DFT results

Compound & Space group & Functional & Optical birefringence & Refractive index & measured \\
\hline
BaBi$_2$O$_4$ & C2/m & r²SCAN, of the electrons alone, at long wavelengths & 0.216 & 2.166 & - \\
Bi2Ti2O7 & Cc & r²SCANh, of the electrons alone, at long wavelengths & 0.039 & 2.427 & - \\
K$_2$Mg$_3$Te$_4$ & Cm & r²SCAN, of the electrons alone, at long wavelengths & 0.148 & 2.115 & - \\
AgAl$_3$As$_2$Te$_2$ & P$\bar{4}$m2 & r²SCANh, of the electrons alone, at long wavelengths & 0.058 & 2.754 & - \\
KBaTiNbO$_6$ & R3m & r²SCAN, of the electrons alone, at long wavelengths & 0.104 & 2.260 & - \\
thortveitite-type yttrium disilicate & - & PBE0, of the electrons alone, at long wavelengths & 0.055 & 1.713 & Y2Si2O7 (phase not stated): refractive index 1.738 (at 589 nm, middle principal value) \\
Na2Si2O5 & I41 & r²SCAN, of the electrons alone, at long wavelengths & 0.002 & 1.495 & Na2Si2O5 (orthorhombic, Pbcn): refractive index 1.5 (at 589 nm, lower of two listed indices) \\
clinopyroxene calcium magnesium metasilicate & - & HSE06, of the electrons alone, at long wavelengths & 0.034 & 1.666 & size of the birefringence 0.03 (diopside, at 589 nm), refractive index 1.695 (powder, white light) \\